| crystal | space group | case | theory | result | experiment |
|---|---|---|---|---|---|
| L12-ordered AgCu3 | - | cell parameters taken from PdCu3 | HSEsol | average DOS within approximately ±0.2 eV of the Fermi level 0.282 states/eV per atom | - |
| rhombohedral GaSb2Se | R3m | - | rev-vdW-DF2 | average DOS within approximately ±0.2 eV of the Fermi level 0.439 states/eV per atom; mean Fermi speed 6.150 10⁵ m/s | - |
| orthorhombic TaAsSe | Immm | cell parameters taken from TaAsTe | DFT-PBEsol | average DOS within approximately ±0.2 eV of the Fermi level 0.560 states/eV per atom | - |
| rhombohedral TaNb2B6 | R-3m | - | rSCAN | average DOS within approximately ±0.2 eV of the Fermi level 0.336 states/eV per atom | - |
| orthorhombic AuCuGaAl | Cmme | cell parameters taken from IrCuGaAl | vdW-DF3-opt1 | average DOS within approximately ±0.2 eV of the Fermi level 0.381 states/eV per atom | - |
| Mn5Pb | Cmmm | - | DFT-PBEsol | average DOS within approximately ±0.2 eV of the Fermi level 0.999 states/eV per atom; spin polarization ratio near the Fermi energy -6.02 %; G_Hill 93.96 GPa; aggregate Young's modulus Y (VRH) 240.4 GPa; maximum site-projected spin moment 3.084 μB; Poisson's ratio from the Hill-averaged bulk and shear moduli 0.280 | - |
| orthorhombic Cu2HgGeS2Te2 | Fmm2 | - | DFT (r2SCAN) | average DOS within approximately ±0.2 eV of the Fermi level 0.071 states/eV per atom | - |
| MoPt5Cu4 | P4/mmm | - | hybrid DFT (HSE06) | average DOS within approximately ±0.2 eV of the Fermi level 0.450 states/eV per atom | - |
| tetragonal Sc3Ni2Zn | P4/mmm | +2.4% equibiaxial strain in (100) | BLYP | average DOS within approximately ±0.2 eV of the Fermi level 0.783 states/eV per atom; strain energy Es 9.128 meV per atom; mean biaxial stress (tension positive) 3.306 GPa | - |
| Pt2NiAl3 | R3m | +1% biaxial strain in the (11-20) plane, other dimensions held | DFT (r2SCAN) | average DOS within approximately ±0.2 eV of the Fermi level 0.456 states/eV per atom; strain energy Es 3.180 meV per atom; mean biaxial stress (tension positive) 3.022 GPa | - |
| La3IrNi2Sn3 | P-62m | (10-10) surface, 12.8 Å film | BEEF-vdW | average DOS within approximately ±0.2 eV of the Fermi level 0.557 states/eV per atom | - |
| Mo | Im-3m | -3% uniaxial strain along [001] | DFT-PBEsol | average DOS within approximately ±0.2 eV of the Fermi level 0.637 states/eV per atom; mean Fermi speed 7.994 10⁵ m/s; intraband plasma frequency ωp (isotropic average) 8.975 eV; ωp (basal plane) 8.915 eV; c-axis Drude plasma frequency 9.095 eV; directionally averaged resistivity–mean free path product 5.700 10⁻¹⁶ Ω m² | Mo (Im-3m): product of resistivity and mean free path = 7.7 10⁻¹⁶ Ω m² (film, 295 K, by Fuchs' model, Fuchs-Sondheimer fit of resistivity against thickness); unstrained Mo (Im-3m): plasma energy = 7.46 eV (Drude fit by eye to infrared optical constants), plasma energy = 7.2 eV (295 K, Drude fit), plasma energy = 7.5 eV |
| rhombohedral InAu2Sb | R-3m | - | WC | average DOS within approximately ±0.2 eV of the Fermi level 0.444 states/eV per atom; mean Fermi speed 10.94 10⁵ m/s | - |
| WAl8 | I4/mmm | - | r2SCAN+rVV10 | average DOS within approximately ±0.2 eV of the Fermi level 0.460 states/eV per atom | - |
| cubic NpP | Pm-3m | - | DFT (r2SCAN) | average DOS within approximately ±0.2 eV of the Fermi level 1.019 states/eV per atom; mean Fermi speed 3.369 10⁵ m/s; spin polarization ratio near the Fermi energy 89.78 %; maximum site-projected spin moment 3.654 μB | NpP (NaCl type, Fm-3m): ordered moment = 1.8 μB (for Np, smaller of two moments in 3+3- structure) |
| NbRuPdCu | Pmmm | - | optB88-vdW | average DOS within approximately ±0.2 eV of the Fermi level 0.318 states/eV per atom; mean Fermi speed 4.275 10⁵ m/s | - |